Calculated properties

crystal, symmetry, system, lab value, theory, remark, result
Nb6Ru7, R-3m, "(10-11) surface, 8.7 Å film", -, r2SCAN+SOC, -, average DOS within approximately ±0.2 eV of the Fermi level 0.898 states/eV per atom
iridium, -, "+3% biaxial strain in the (110) plane, other dimensions held", -, rMS-RPBEl, -, average DOS within approximately ±0.2 eV of the Fermi level 0.973 states/eV per atom; Fermi velocity averaged over the Fermi surface 7.419 10⁵ m/s; ΔE vs. the undeformed cell 68.75 meV/atom; average in-plane stress (tensile positive) 24.25 GPa
Rh₄CuAl₅, No. 123, +1.2% biaxial strain in the (001) plane, -, SOGGA11, doubtful, average DOS within approximately ±0.2 eV of the Fermi level 0.313 states/eV per atom
SrCu, No. 166, -3% uniaxial strain along [0001], -, r2SCAN, -, "average DOS within approximately ±0.2 eV of the Fermi level 0.538 states/eV per atom; Fermi velocity averaged over the Fermi surface 5.098 10⁵ m/s; ΔE vs. the undeformed cell 3.163 meV/atom; uniaxial stress (+ tensile, − compressive) -1.052 GPa"
Fe₃Sn, No. 194, -0.5% biaxial strain in the (10-10) plane, "unstrained Fe3Sn (P63/mmc): ordered moment 2.2 μB (for Fe, saturation magnetisation)", r2SCAN, -, average DOS within approximately ±0.2 eV of the Fermi level 0.533 states/eV per atom; spin polarisation of the electronic states near the Fermi level -32.82 %; highest spin moment of any atom 2.778 μ_B
HfAlSi, No. 43, -, -, optB88-vdW, -, average DOS within approximately ±0.2 eV of the Fermi level 0.705 states/eV per atom
MgCeCo2P2, P-3m1, -, -, HSE06, -, average DOS within approximately ±0.2 eV of the Fermi level 0.187 states/eV per atom
molybdenum mononitride, No. 189, -, -, SCAN, -, average DOS within approximately ±0.2 eV of the Fermi level 0.812 states/eV per atom
NaBe₄Sb₃, No. 166, -, -, PBEsol, -, average DOS within approximately ±0.2 eV of the Fermi level 0.124 states/eV per atom; Hill-averaged shear modulus G_H 15.72 GPa; aggregate Young's modulus Y (VRH) 42.30 GPa; stiffness matrix element C11 88.56 GPa; stiffness matrix element C12 42.42 GPa; stiffness matrix element C13 21.79 GPa
La₂Co₂PbSi, No. 99, -, -, LDA, -, average DOS within approximately ±0.2 eV of the Fermi level 0.992 states/eV per atom; spin polarisation of the electronic states near the Fermi level -7.85 %; highest spin moment of any atom 0.733 μ_B
RuCoCuAl(110), No. 216, 6.1 Å film, -, HSE06, doubtful: the cell's symmetry or starting geometry may have kept it from a lower structure, average DOS within approximately ±0.2 eV of the Fermi level 0.239 states/eV per atom; spin polarisation of the electronic states near the Fermi level 10.06 %; highest spin moment of any atom 1.960 μ_B
Mn₃FeB₃C, No. 6, +2.4% biaxial strain in the (001) plane, -, HISS, -, average DOS within approximately ±0.2 eV of the Fermi level 0.186 states/eV per atom; spin polarisation of the electronic states near the Fermi level -5.54 %; highest spin moment of any atom 3.151 μ_B
LaPt₂Sn, No. 166, -, -, WC+SOC, -, average DOS within approximately ±0.2 eV of the Fermi level 0.516 states/eV per atom
Hf₄Se, -, "(100)-oriented film, about 8 Å thick, with Zr for the outermost Hf", -, PBEsol, -, average DOS within approximately ±0.2 eV of the Fermi level 1.179 states/eV per atom
NiSbO₂, No. 20, -, -, PBEsol, -, average DOS within approximately ±0.2 eV of the Fermi level 0.188 states/eV per atom; spin polarisation of the electronic states near the Fermi level -73.46 %; Hill-averaged shear modulus G_H 34.98 GPa; aggregate Young's modulus Y (VRH) 92.28 GPa; highest spin moment of any atom 0.915 μ_B; isotropic Poisson ratio (VRH) 0.319
MnCo₂Ge, No. 225, at 7.5 GPa, "MnCo2Ge (Fm-3m) at ambient pressure: ordered moment 3.25 μB (for Mn, XMCD)", HISS, "doubtful: the run may have ended in a false, metastable or unconverged electronic or spin state", average DOS within approximately ±0.2 eV of the Fermi level 0.547 states/eV per atom; spin polarisation of the electronic states near the Fermi level -49.75 %; highest spin moment of any atom 3.777 μ_B
CaPtGeSi₂, No. 107, -, -, HISS, -, average DOS within approximately ±0.2 eV of the Fermi level 0.212 states/eV per atom
KBiSe₂, No. 127, -, -, PBEsol, -, average DOS within approximately ±0.2 eV of the Fermi level 0.486 states/eV per atom; stiffness matrix element C11 42.52 GPa; stiffness matrix element C12 -0.67 GPa; stiffness matrix element C13 1.66 GPa; stiffness matrix element C33 78.76 GPa; stiffness matrix element C44 -7.12 GPa
WMo2Pt, Ama2, -, -, LDA (VWN), -, average DOS within approximately ±0.2 eV of the Fermi level 0.936 states/eV per atom
YTe₂, No. 129, -, -, r2SCAN, -, average DOS within approximately ±0.2 eV of the Fermi level 0.165 states/eV per atom
Pd₅Cu₃, No. 123, -, -, HSE06, -, average DOS within approximately ±0.2 eV of the Fermi level 0.392 states/eV per atom
PtAu4Cu5, P4/mmm, "(101) surface, 11.0 Å film", -, r2SCAN+rVV10+SOC, doubtful, average DOS within approximately ±0.2 eV of the Fermi level 0.398 states/eV per atom
TiPdZn6, C2/m, on the lattice of TiPdAu6, -, LDA, -, average DOS within approximately ±0.2 eV of the Fermi level 0.691 states/eV per atom
InSnSb, No. 216, on the lattice of AgSnSb, -, revTPSS, -, average DOS within approximately ±0.2 eV of the Fermi level 0.577 states/eV per atom; Fermi velocity averaged over the Fermi surface 11.27 10⁵ m/s
LaZrPd₆, No. 123, +0.75% uniaxial strain along [100], -, WC, -, average DOS within approximately ±0.2 eV of the Fermi level 0.186 states/eV per atom
ZrPt2Se6, P-3m1, at 8 GPa, -, LDA, -, average DOS within approximately ±0.2 eV of the Fermi level 0.182 states/eV per atom
MnFe₃Al₂, No. 65, -, -, vdW-DF2, -, average DOS within approximately ±0.2 eV of the Fermi level 1.006 states/eV per atom; spin polarisation of the electronic states near the Fermi level 39.32 %; highest spin moment of any atom 1.506 μ_B
Sn₃Ge₂Si₃, No. 156, at 1.5 GPa, -, HSE06, -, average DOS within approximately ±0.2 eV of the Fermi level 0.104 states/eV per atom
WMoIr₂Co₄, No. 38, -0.5% biaxial strain in the (001) plane, -, r2SCAN, -, average DOS within approximately ±0.2 eV of the Fermi level 0.513 states/eV per atom; spin polarisation of the electronic states near the Fermi level 15.68 %; highest spin moment of any atom 1.157 μ_B
LiTiPb₂O₆, No. 146, -3% uniaxial strain along [1-100], -, r2SCAN, -, "average DOS within approximately ±0.2 eV of the Fermi level 0.273 states/eV per atom; ΔE vs. the undeformed cell 5.617 meV/atom; uniaxial stress (+ tensile, − compressive) -4.501 GPa"
Cs2RbNbOF5, I4mm, +1% biaxial strain in the (100) plane, -, r2SCAN, -, average DOS within approximately ±0.2 eV of the Fermi level 0.553 states/eV per atom; ΔE vs. the undeformed cell 0.426 meV/atom; average in-plane stress (tensile positive) 0.516 GPa
L21 TaNi₂Al, -, -, -, MGGAC, -, average DOS within approximately ±0.2 eV of the Fermi level 0.537 states/eV per atom; Fermi velocity averaged over the Fermi surface 3.707 10⁵ m/s